DFT results

| Compound | Space group | expt. | Theory | Result |
|---|---|---|---|---|
| otavite (CdCO3) | - | - | revTPSS | isotropic shear modulus 32.9 GPa; isotropic Young's modulus 88.7 GPa; isotropic Poisson's ratio 0.347; elastic constant C11 176 GPa; elastic constant C12 92.1 GPa; elastic constant C13 73.3 GPa |
| HfB2O5 | P21/c, No. 14 | - | r2SCAN | isotropic shear modulus 147 GPa; isotropic Young's modulus 367 GPa; isotropic Poisson's ratio 0.245; elastic constant C11 420 GPa; elastic constant C12 146 GPa; elastic constant C13 110 GPa |
| L12 FeNi3 | - | C11 = 246 GPa (298 K), C12 = 148 GPa (298 K) | BEEF-vdW | isotropic shear modulus 91.3 GPa; isotropic Young's modulus 234 GPa; isotropic Poisson's ratio 0.284; elastic constant C11 259 GPa; elastic constant C12 141 GPa; elastic constant C13 141 GPa |
| hcp Tc | P63/mmc | shear modulus = 123 GPa (hcp, polycrystal, 298 K), Young's modulus = 322 GPa (hcp), Poisson's ratio = 0.31 (hcp) | revPBE | isotropic shear modulus 130 GPa; isotropic Young's modulus 339 GPa; isotropic Poisson's ratio 0.305; elastic constant C11 470 GPa; elastic constant C12 222 GPa; elastic constant C13 173 GPa |
| rocksalt NbC | - | shear modulus = 182 GPa, Young's modulus = 580 GPa, Poisson's ratio = 0.22 (experiment of Brown et al. 1966), C11 = 620 GPa (rock salt, single crystal), C12 = 200 GPa (rock salt, single crystal) | optB86b-vdW | isotropic shear modulus 210 GPa; isotropic Young's modulus 514 GPa; isotropic Poisson's ratio 0.224; elastic constant C11 691 GPa; elastic constant C12 120 GPa; elastic constant C13 120 GPa |
| MnSiO3 clinopyroxene | - | - | optB86b-vdW | isotropic shear modulus 40.5 GPa; isotropic Young's modulus 105 GPa; isotropic Poisson's ratio 0.295; elastic constant C11 133 GPa; elastic constant C12 57.4 GPa; elastic constant C13 59.0 GPa |
| hcp Ho | P63/mmc, No. 194 | shear modulus = 26.7 GPa (low reliability), Young's modulus = 67.1 GPa (hcp), Poisson's ratio = 0.237 (hcp), C11 = 76.5 GPa (hexagonal, single crystal, 298 K), C12 = 26.1 GPa (hcp, 300 K), C13 = 21.5 GPa (hcp, 300 K) | rev-vdW-DF2 | isotropic shear modulus 27.1 GPa; isotropic Young's modulus 67.5 GPa; isotropic Poisson's ratio 0.244; elastic constant C11 75.7 GPa; elastic constant C12 21.9 GPa; elastic constant C13 27.9 GPa |
| cubic BaF2 | Fm-3m | shear modulus = 25 GPa, Young's modulus = 65 GPa, Poisson's ratio = 0.3, C11 = 88.5 GPa (300 K, ultrasonic pulse-echo), C12 = 41.57 GPa (single crystal, 298 K) | r2SCAN+rVV10 | isotropic shear modulus 25.8 GPa; isotropic Young's modulus 68.1 GPa; isotropic Poisson's ratio 0.323; elastic constant C11 96.7 GPa; elastic constant C12 47.9 GPa; elastic constant C13 47.9 GPa |
| LaFe4Sb12 | Im-3, No. 204 | shear modulus = 57 GPa (skutterudite, 298 K, 99% dense), Young's modulus = 141 GPa (skutterudite, 298 K, 99% dense), Poisson's ratio = 0.23 (skutterudite, 298 K, 99% dense) | PBEsol | isotropic shear modulus 62.2 GPa; isotropic Young's modulus 155 GPa; isotropic Poisson's ratio 0.242; elastic constant C11 215 GPa; elastic constant C12 42.1 GPa; elastic constant C13 42.1 GPa |
| cubic CrN | - | Young's modulus = 400 GPa (B1-NaCl); CrN (Fm-3m): Poisson's ratio = 0.22 (film), C11 = 540 GPa (film, X-ray diffraction strain analysis of a polycrystalline coating) | r2SCAN0 | isotropic shear modulus 226 GPa; isotropic Young's modulus 538 GPa; isotropic Poisson's ratio 0.189; elastic constant C11 661 GPa; elastic constant C12 102 GPa; elastic constant C13 102 GPa |
| LuNi2B2C | I4/mmm | C11 = 293.9 GPa (77 K, ultrasonic phase method), C12 = 163.4 GPa (77 K, ultrasonic phase method) | B3LYP | isotropic shear modulus 68.9 GPa; isotropic Young's modulus 184 GPa; isotropic Poisson's ratio 0.332; elastic constant C11 271 GPa; elastic constant C12 136 GPa; elastic constant C13 142 GPa |
| hcp Re | P63/mmc | shear modulus = 178.6 GPa, Young's modulus = 480 GPa, Poisson's ratio = 0.26 (hcp), C11 = 612.5 GPa (single crystal, 298 K), C12 = 273 GPa (hexagonal, single crystal, 298 K), C13 = 207.8 GPa (hexagonal, single crystal, 298 K) | r2SCAN0 | isotropic shear modulus 201 GPa; isotropic Young's modulus 520 GPa; isotropic Poisson's ratio 0.296; elastic constant C11 774 GPa; elastic constant C12 293 GPa; elastic constant C13 222 GPa |
| SmAlO3 | Pnma, No. 62 | shear modulus = 123 GPa (perovskite, isotropic aggregate value) | HSE06 | isotropic shear modulus 124 GPa; isotropic Young's modulus 307 GPa; isotropic Poisson's ratio 0.242; elastic constant C11 302 GPa; elastic constant C12 113 GPa; elastic constant C13 115 GPa |
| hexagonal CrH | P63/mmc, No. 194 | - | r2SCAN | isotropic shear modulus 98.7 GPa; isotropic Young's modulus 212 GPa; isotropic Poisson's ratio 0.0757; elastic constant C12 4.1 GPa; elastic constant C13 33.8 GPa; elastic constant C33 196 GPa |
| CuSiO3·H2O | R-3 | - | PBE+D3 | isotropic shear modulus 39.3 GPa; isotropic Young's modulus 103 GPa; isotropic Poisson's ratio 0.310; elastic constant C11 146 GPa; elastic constant C12 67.7 GPa; elastic constant C13 56.7 GPa |
| GdAl2 | Fd-3m, No. 227 | C11 = 161 GPa, C12 = 34.92 GPa (4 K, measured elastic constants) | revPBE | isotropic shear modulus 58.5 GPa; isotropic Young's modulus 138 GPa; isotropic Poisson's ratio 0.182; elastic constant C11 156 GPa; elastic constant C12 30.8 GPa; elastic constant C13 30.8 GPa |
| Ti3AlC2 | P63/mmc | shear modulus = 124 GPa (295 K, pulse-echo ultrasound), Young's modulus = 297 GPa, Poisson's ratio = 0.2 (295 K, pulse-echo ultrasound) | LDA | isotropic shear modulus 139 GPa; isotropic Young's modulus 330 GPa; isotropic Poisson's ratio 0.189; elastic constant C11 390 GPa; elastic constant C12 86.6 GPa; elastic constant C13 80.5 GPa |
| RbTiO(PO4) | Pna21, No. 33 | - | PBE0 | isotropic shear modulus 54.5 GPa; isotropic Young's modulus 136 GPa; isotropic Poisson's ratio 0.244; elastic constant C11 164 GPa; elastic constant C12 45.7 GPa; elastic constant C13 48.9 GPa |
| thenardite-type Cd2SiO4 | - | - | HSE06 | isotropic shear modulus 44.6 GPa; isotropic Young's modulus 119 GPa; isotropic Poisson's ratio 0.338; elastic constant C11 178 GPa; elastic constant C12 59.1 GPa; elastic constant C13 135 GPa |
| Bi2ZnB2O7 | Pba2, No. 32 | - | revPBE | isotropic shear modulus 41.6 GPa; isotropic Young's modulus 105 GPa; isotropic Poisson's ratio 0.269; elastic constant C11 139 GPa; elastic constant C12 42.0 GPa; elastic constant C13 49.0 GPa |
| B20 CoSi | P213, No. 198 | C11 = 345.3 GPa (single crystal, 300 K), C12 = 131.3 GPa (single crystal, 300 K) | r2SCAN | isotropic shear modulus 133 GPa; isotropic Young's modulus 337 GPa; isotropic Poisson's ratio 0.272; elastic constant C11 418 GPa; elastic constant C12 161 GPa; elastic constant C13 161 GPa |
| FeAl2O4 | Fd-3m | shear modulus = 83.95 GPa (spinel, 298 K, Hill average from single-crystal constants, ultrasonic pulse), Poisson's ratio = 0.324 (spinel, 298 K, Hill average from single-crystal constants, ultrasonic pulse), C11 = 266 GPa (single crystal, MHz ultrasonics), C12 = 182.5 GPa (single crystal, MHz ultrasonics) | BEEF-vdW | isotropic shear modulus 79.1 GPa; isotropic Young's modulus 208 GPa; isotropic Poisson's ratio 0.312; elastic constant C11 248 GPa; elastic constant C12 151 GPa; elastic constant C13 151 GPa |
| CuMnO2 | C2/m, No. 12 | - | HSE06+D3 | isotropic shear modulus 45.7 GPa; isotropic Young's modulus 123 GPa; isotropic Poisson's ratio 0.348; elastic constant C11 142 GPa; elastic constant C12 58.1 GPa; elastic constant C13 87.5 GPa |
| A15 Mo3Si | - | Young's modulus = 304.11 GPa, C11 = 505 GPa (single crystal, nanoindentation) | BEEF-vdW | isotropic shear modulus 130 GPa; isotropic Young's modulus 333 GPa; isotropic Poisson's ratio 0.275; elastic constant C11 466 GPa; elastic constant C12 137 GPa; elastic constant C13 137 GPa |
| rocksalt LiBr | Fm-3m, No. 225 | shear modulus = 15.02 GPa (NaCl structure, polycrystal, 298 K, Voigt-Reuss-Hill average of single-crystal constants, from single-crystal elastic constants), Young's modulus = 37.67 GPa (NaCl structure, polycrystal, 298 K, Voigt-Reuss-Hill average of single-crystal constants, from single-crystal elastic constants), Poisson's ratio = 0.255 (NaCl structure, polycrystal, 298 K, Voigt-Reuss-Hill average of single-crystal constants, from single-crystal elastic constants), C11 = 39.4 GPa (single crystal, 298 K), C12 = 18.7 GPa (NaCl structure, single crystal, 298 K, adiabatic, ultrasonic) | SCAN | isotropic shear modulus 20.0 GPa; isotropic Young's modulus 48.9 GPa; isotropic Poisson's ratio 0.221; elastic constant C11 52.3 GPa; elastic constant C12 17.7 GPa; elastic constant C13 17.7 GPa |
| diopside (CaMgSi2O6) | - | shear modulus = 63.7 GPa (diopside), Young's modulus = 170 GPa (diopside, sintered bioceramic), Poisson's ratio = 0.26 (diopside) | rev-vdW-DF2 | isotropic shear modulus 69.5 GPa; isotropic Young's modulus 172 GPa; isotropic Poisson's ratio 0.241; elastic constant C11 208 GPa; elastic constant C12 73.5 GPa; elastic constant C13 57.6 GPa |
| CoSb3 skutterudite | - | shear modulus = 61 GPa (skutterudite, 298 K, 99% dense), Young's modulus = 148 GPa (skutterudite, 298 K, 99% dense), Poisson's ratio = 0.23 (skutterudite, 298 K, 99% dense) | revPBE+D3 | isotropic shear modulus 64.3 GPa; isotropic Young's modulus 158 GPa; isotropic Poisson's ratio 0.231; elastic constant C11 210 GPa; elastic constant C12 41.8 GPa; elastic constant C13 41.8 GPa |